Computed values

[GGA-PBEsol] trigonal ZrLi2F6 (remark: without LO-TO splitting): ω_max(Γ) = 571 1/cm
[GGA-PBEsol] rocksalt KBr, +3% [111] uniaxial strain, lateral dimensions fixed (remark: without LO-TO splitting): ω_max(Γ) = 105 1/cm; vs observed: KBr (Fm-3m): highest zone-centre phonon = 115 cm⁻¹ (film, far-infrared transmission)
[r²SCAN] PbSc2RuO6 (R3), +1% biaxial strain in the (0001) plane (remark: without LO-TO splitting): ω_max(Γ) = 623 1/cm
[PET-OMAD-S+D3(BJ) (machine-learned potential)] Zn2Cd2SeS3 (P1) (remark: without LO-TO splitting): ω_max(Γ) = 347 1/cm
[HSE06+D3(BJ)] 1T-NbTe2 (P-3m1), uniaxial strain ε = +2.25% along [11-20] (remark: without LO-TO splitting): ω_max(Γ) = 280 1/cm; vs observed: unstrained NbTe2 (monoclinic distorted 1T, C2/m): highest zone-centre phonon = 254.1 cm⁻¹ (Raman spectroscopy)
[r²SCAN] SnSrSiO5 (C2/c) (remark: without LO-TO splitting): ω_max(Γ) = 941 1/cm
[PET-OMAD-S (machine-learned potential)] MnCo (Pmma) (remark: without LO-TO splitting): ω_max(Γ) = 304 1/cm
[r²SCAN] VCa5N5 (Pbcm) (remark: without LO-TO splitting): ω_max(Γ) = 819 1/cm